r2SCAN+rVV10 run on trigonal Cs2LuS4Sc (space group #164) finished: effective mass of holes in the a–b plane = 0.71 m_e, hole effective mass along c = 18 m_e
r2SCAN+rVV10 run on α-GeS finished: hole mass along the a-axis = 0.63 m_e, hole effective mass along c = 1.4 m_e, hole effective mass along [010] = 1.8 m_e; vs measured: hole mass 2.44 m_e (orthorhombic layered, along c, 77 K, ARPES)
r2SCAN meta-GGA run on rhombohedral B6Ba2CaO12 (space group #148) finished: effective mass of holes in the a–b plane = 2.2 m_e, hole effective mass along c = 21 m_e
r2SCAN meta-GGA run on Cs2RbAsO4 (space group Imm2) finished: hole effective mass along [010] = 4.9 m_e, hole effective mass along c = 16 m_e, hole mass along the a-axis = 18 m_e
r2SCAN+rVV10 run on orthorhombic CaCdP2Sr (space group #36) finished: hole mass along the a-axis = 0.44 m_e, hole effective mass along c = 0.60 m_e, hole effective mass along [010] = 0.73 m_e
r2SCAN meta-GGA run on orthorhombic IIn2MnO8 (space group #65) finished: hole effective mass along c = 7.1 m_e, hole effective mass along [010] = 7.9 m_e, hole mass along the a-axis = 21 m_e
r2SCAN+rVV10 run on monoclinic As3BaCs (space group #12) finished: effective hole mass 9° away from the [10−1] direction = 1.7 m_e, hole effective mass along [010] = 5.7 m_e, effective hole mass 8° away from the [101] direction = 6.6 m_e
r2SCAN meta-GGA run on hexagonal CNpO5Tl (space group #194) finished: effective mass of holes in the a–b plane = 40 m_e
r2SCAN meta-GGA run on rhombohedral Nb2O6Sn (space group #146) finished: hole effective mass along c = 1.2 m_e
r2SCAN+rVV10 run on orthorhombic BeBr4Na2 (space group #62) finished: hole mass along the a-axis = 2.6 m_e, hole effective mass along [010] = 3.3 m_e, hole effective mass along c = 7.8 m_e
r2SCAN meta-GGA run on monoclinic CsGaHO10P3 (space group #13) finished: effective hole mass 4° away from the [101] direction = 2.8 m_e, hole effective mass along [010] = 3.4 m_e, effective hole mass 15° away from the [10−1] direction = 3.9 m_e
r2SCAN+rVV10 run on monoclinic C12H11N5O2S (space group #7) finished: effective hole mass 4° away from the [101] direction = 2.4 m_e, m* of holes at 20° from the a-axis = 5.7 m_e, hole effective mass along [010] = 8.6 m_e
r2SCAN+rVV10 run on monoclinic CdS2O3·2H2O (space group #14) finished: m* of holes at 6° from the a-axis = 4.3 m_e, hole effective mass along [010] = 7.7 m_e, hole effective mass at 6° from the c* axis = 30 m_e
r2SCAN meta-GGA run on trigonal BiO6PuSr (space group #163) finished: effective mass of holes in the a–b plane = 3.8 m_e, hole effective mass along c = 10 m_e
r2SCAN+U run on monoclinic AgNiO8S2 (space group #12) finished: hole effective mass along [010] = 1.1 m_e, hole effective mass at 13° from the c* axis = 1.6 m_e, m* of holes at 13° from the a-axis = 2.2 m_e
r2SCAN+U run on trigonal BiCrO6U (space group #163) finished: effective mass of holes in the a–b plane = 25 m_e, hole effective mass along c = 8.6 m_e